formula; symmetry; system; method; remark; result; measured
Li₂ZnGe; No. 216; -; vdW-DF2; -; lattice constant a 6.363 Å; a = 6.14 Å
Li₂EuGeS₄; No. 121; -; rVV10; -; "lattice constant a 6.551 Å; lattice constant c 7.702 Å"; a = 6.545, c = 7.696 Å
ZrNi₂Si₂; No. 139; under biaxial strain of -2.25% in the (110) plane; PET-OMat-S (machine-learned potential); -; "energy relative to the unstrained cell 12.16 meV/atom; mean in-plane stress, positive in tension -6.348 GPa"; -
ordered Hf₀.₅Ti₀.₅Mn; No. 123; -; r2SCAN with spin–orbit coupling; -; spin magnetisation 0.67 T; -
C₃H₉ClGe; No. 11; at the lattice parameters of C₃H₉ClSi; HSE06+D3; -; calculated smallest direct gap 6.852 eV; -
Na2Li2IrO4; C2/m; -; DFT (r2SCAN); -; shortest distance between two atoms 1.904 Å; -
Cu2AlBS4; I-4; +1.6% biaxial strain in the (001) plane; HISS; -; lowest optical phonon at the zone centre (negative if imaginary) 85.87 cm⁻¹; -
WMo₂S₅Te; No. 156; -; rVV10; -; volume 20 Å³ per atom; -
In₂Sn; No. 225; at the lattice parameters of In₂Ge; DFT (LDA); doubtful; density of states within about 0.2 eV of the Fermi level 0.200 states/eV per atom; -
PbMnTeO₆; No. 149; -; r2SCAN+U; -; "energy above hull 0.0 meV/atom; density 6.57 g/cm³; formation energy with spin-orbit coupling -1.479 eV/atom"; PbMnTeO6 (kuranakhite): density 6.71 g/cm³
TlCuO; No. 63; -; r2SCAN+U; -; energy of formation -0.6 eV per atom; -
AgZrSi2O7; C2; -; DFT (r2SCAN); -; "mean phonon frequency (Ag) 114 cm-1; mean phonon frequency (Zr) 221 cm-1; mean phonon frequency (Si) 577 cm-1; mean phonon frequency (O) 481 cm-1"; -